| Crystal | Space group | Case | Theory | Remark | Result | experiment |
|---|---|---|---|---|---|---|
| hcp Li | P63/mmc | -3% uniaxial strain along [0001] | DFT (PBEsol) | doubtful: the k-mesh, or the interpolation on it, may be too coarse | total energy per atom referenced to zero strain 2.048 meV atom⁻¹; uniaxial stress (+ tensile, − compressive) -0.569 GPa | - |
| Mg<sub>2</sub>BiI | P-3m1, no. 164 | - | r2SCAN+rVV10 | - | formation energy per atom -0.60 eV/atom | - |
| Hf<sub>4</sub>Zr<sub>4</sub>N | P-3m1, no. 164 | - | PET-OMAD | - | isochoric thermal pressure coefficient γ<sub>V</sub> (ML potential, 300 K) 2.26 MPa/K | - |
| Li2OsVO6 | Pnn2 | - | r2SCAN+U | - | formation energy per atom -1.95 eV/atom | - |
| TlICl<sub>4</sub> | P-1, no. 2 | - | DFT (r2SCAN) | - | crystallographic density D<sub>x</sub> 3.26 g/cm³; E<sub>hull</sub> (compound itself excluded from the hull) 24 meV atom⁻¹; atomization energy per atom 2.05 eV/atom | - |
| ScGa3O6 | R3 | - | DFT (r2SCAN) | - | conduction-band density of states effective mass 0.34 mₑ; lightest principal electron mass 0.33 mₑ; heaviest principal electron mass 0.38 mₑ; energy of the next band above the CBM at the same k-point, relative to the CBM 1.87 eV; DOS effective mass m<sub>d</sub>* for holes 10.15 mₑ; hole effective mass in the lightest direction 2.99 mₑ | - |
| Cu<sub>9</sub>O<sub>2</sub>(PO<sub>4</sub>)<sub>4</sub>(OH)<sub>2</sub> | P-1, no. 2 | - | DFT (r2SCAN) | - | V/N 10.8 Å^3/atom | volume 10.77 Å³/atom (297 K, diffraction) |
| Li<sub>2</sub>SiB<sub>2</sub>O<sub>6</sub> | Fdd2, no. 43 | - | DFT (r2SCAN) | - | crystallographic density D<sub>x</sub> 2.81 g/cm³; E<sub>hull</sub> (compound itself excluded from the hull) 33 meV atom⁻¹; atomization energy per atom 6.05 eV/atom | - |
| La3BN3F3 | P63/m | - | DFT (r2SCAN) | - | V/N 15.0 Å^3/atom | - |
| cubic strontium titanium trioxide | - | under biaxial strain of +1.6% in the (110) plane | rigid-ion Morse (force field) | - | V/N 12.3 Å^3/atom | unstrained SrTiO3 (Pm-3m): volume 11.91 Å³/atom (diffraction) |
| Cs<sub>2</sub>MgBr<sub>4</sub> | Fd-3m, no. 227 | - | DFT (r2SCAN) | - | ω<sub>max</sub>(Γ) without LO-TO splitting 281 cm⁻¹; strongest Raman mode frequency 58 cm⁻¹; absolute Raman efficiency of the dominant line at wavenumbers greater than 50 cm⁻¹ 66.4 10⁻⁹ per cm and steradian; combined scattering efficiency of all Raman peaks above 50 cm⁻¹ (longitudinal optical phonons omitted) 89.2 10⁻⁹ per cm and steradian; area of the dominant Raman line normalised to that of the whole spectrum 74 % | - |
| AlB<sub>5</sub>N<sub>6</sub> | P-62m, no. 189 | P = 1.5 GPa | PBE+D3(BJ) | - | electron effective mass m* 0.91 mₑ | - |
| Nb2CH2 | P-3m1 | - | DFT (r2SCAN) | - | crystallographic density D<sub>x</sub> 7.14 g/cm³; atomization energy per atom 5.51 eV/atom; DOS at E<sub>F</sub> 0.36 per eV per atom | - |
| Rh<sub>2</sub>MnSi | Pmma, no. 51 | - | DFT (r2SCAN) | - | shear modulus μ 65 GPa; Young's modulus E 175 GPa | - |
| CoCu<sub>3</sub>Sn<sub>4</sub> | P-3m1, no. 164 | (10-10) facet, slab thickness = 3.5 Å | DFT (PBE) | - | calculated band gap 0.00 eV | - |
| Cd2SbI | P41212 | - | r2SCAN+rVV10 | - | V/N 39.6 Å^3/atom | - |
| HfZr<sub>3</sub>N<sub>4</sub> | Pm-3m, no. 221 | - | DFT (PBEsol) | - | crystallographic density D<sub>x</sub> 9.028 g/cm³; ⟨d<sub>NN</sub>⟩ 2.269 Å; lattice parameter along the a axis 4.538 Å; average distance between Zr and its 6 nearest neighbours 2.269 Å; average distance between Hf and its 6 nearest neighbours 2.269 Å | - |
| Li<sub>2</sub>CuPb | F-43m, no. 216 | - | DFT (r2SCAN) | - | C44 48.62 GPa; Poisson's ratio (Hill) 0.256; polycrystalline longitudinal sound velocity 3.516 km/s; transverse wave speed c<sub>T</sub> in a polycrystalline solid 2.013 km/s; elastic Debye temperature θ<sub>D</sub> 262.1 K | - |
| chalcopyrite copper indium disulfide | - | - | DFT (PBE) | - | DOS at E<sub>F</sub> 0.004 per eV per atom | - |
| sodium auride | Fd-3m, no. 227 | - | DFT (r2SCAN) | - | formation energy per atom -0.31 eV/atom | - |
| GaSe, doped with 10^18.3 cm⁻³ Cd, grown at 900 °C with anion share 1 | - | - | HSE06 defect and phase energies in mass-action equilibrium | - | dopant supersaturation 0.363 eV | - |
| sodium aluminum bromide | I-42m, no. 121 | - | r2SCAN+rVV10 | without LO-TO splitting | maximum zone-center phonon frequency (no LO-TO splitting) 399 cm⁻¹ | - |
| BaPb<sub>3</sub> | R-3m, no. 166 | - | DFT (r2SCAN) | - | crystallographic density D<sub>x</sub> 9.20 g/cm³; atomization energy per atom 3.12 eV/atom; DOS at E<sub>F</sub> 0.49 per eV per atom | density 9.62 g/cm³ (Mg3In type, single crystal, X-ray density, single-crystal X-ray diffraction) |
| WFeGe | F-43m, no. 216 | - | DFT (r2SCAN) | - | crystallographic density D<sub>x</sub> 11.88 g/cm³; atomization energy per atom 5.46 eV/atom | - |